Simulation summary

α-As4S4 by HSE06 → calculated bandgap 2.55 eV; vs expt.: band gap = 2.4 eV (single crystal, photoconductivity threshold)